Calculated properties

r2SCAN gives monoclinic BaInPtZn (Cm, monoclinic) a volume per atom of 26.7 Å^3/atom.
r2SCAN predicts that monoclinic HfMg₃N₆Zr₂ (C2/m, monoclinic) has a volume per atom of 11.4 Å^3/atom.
r2SCAN gives cubic CrRhTaTi (F4̄3m, cubic) a volume per atom of 14.7 Å^3/atom.
r2SCAN predicts that trigonal C₂Ga₂NbTi₃ (P3m1, trigonal) has a volume per atom of 13.8 Å^3/atom.
r2SCAN predicts that cubic O₆SnTe₂ (Pa3̄, cubic) has a volume per atom of 17.1 Å^3/atom.
SevenNet-l3i5 (machine-learned potential) predicts that hexagonal O₂Sc₄TiZr (P6̄m2, hexagonal) (superlattice with 1/1 periodicity) (remark: doubtful: it relaxed to a cell whose proportions differ from the given one's by over 8%) has a volume per atom of 16.4 Å^3/atom.
r2SCAN+U gives BaW2O6 (C2/m) a volume per atom of 15.7 Å^3/atom.
r2SCAN gives orthorhombic CaF₅Sb (Pbcm, orthorhombic) a volume per atom of 13.8 Å^3/atom.
r2SCANh predicts that SrCa2MoO6 (P-1) has a volume per atom of 14.4 Å^3/atom.
r2SCAN+D3(BJ) predicts that monoclinic GaInSb₂Se₂Te₄ (Pm, monoclinic) has a volume per atom of 29.5 Å^3/atom.
PET-OMat-S (machine-learned potential) predicts that IrAsTe (P213) has a volume per atom of 20.3 Å^3/atom.
SevenNet-l3i5 (machine-learned potential) predicts that PdPt3Sn8 (Pm-3m) has a volume per atom of 23.5 Å^3/atom.
OFR2 predicts that SrCaAu2Ga2 (P-3m1) (-1% uniaxial strain along [0001]) has a volume per atom of 22.4 Å^3/atom.
r2SCAN+SOC gives tetragonal InTiZr₄ (P4/mmm, tetragonal) a volume per atom of 22.0 Å^3/atom.
r2SCAN predicts that tetragonal Ag₂CdGeTe₄ (I4̄2m, tetragonal) (uniaxial strain ε = -1.5% along [100]) has a volume per atom of 32.1 Å^3/atom.
r2SCAN+rVV10 predicts that triclinic C₁₂H₂₆Cl₂N₂O₄Pd (P1̄, triclinic) has a volume per atom of 8.2 Å^3/atom. Experimentally, C12H26Cl2N2O4Pd (P-1) has a volume of 8.47 Å³/atom (100 K, diffraction).
PBEsol predicts that orthorhombic Ni₂W (Cmcm, orthorhombic) ((001)-plane biaxial strain: +2%) has a volume per atom of 12.3 Å^3/atom.
r2SCAN gives SrZnSi (P63/mmc) a volume per atom of 23.8 Å^3/atom.
PET-OMATPES (a learned potential that was trained on r2SCAN), at its own relaxed structure and not DFT's gives AlB2-type HfB2 (P6/mmm) a volume per atom of 9.9 Å^3/atom. As measured, it has a volume of 9.90 Å³/atom (diffraction).
PBEsol predicts that BaAg2SnSe4 (I-42m) has a volume per atom of 27.1 Å^3/atom. When BaAg2SnSe4 (I222) is measured, the volume is 27.81 Å³/atom (298 K, diffraction).
PET-OMat-S (machine-learned potential) predicts that cubic Cs₂FeO₆Sr (Fm3̄m, cubic) (remark: not the ground state) has a volume per atom of 17.2 Å^3/atom.
r2SCAN+rVV10 gives orthorhombic C₄H₃BF₂LiNO₄ (Pnma, orthorhombic) a volume per atom of 10.9 Å^3/atom. When C4H3BF2LiNO4 (Pnma) is measured, the volume is 11.53 Å³/atom (110 K, diffraction).
PET-OMat-S (machine-learned potential) predicts that rhombohedral AgBaZn₂ (R3̄m, rhombohedral) has a volume per atom of 26.3 Å^3/atom.
HSE06 predicts that monoclinic CuGaTi₄Zn₆ (P2/m, monoclinic) (superlattice with 1/1 periodicity) has a volume per atom of 15.0 Å^3/atom.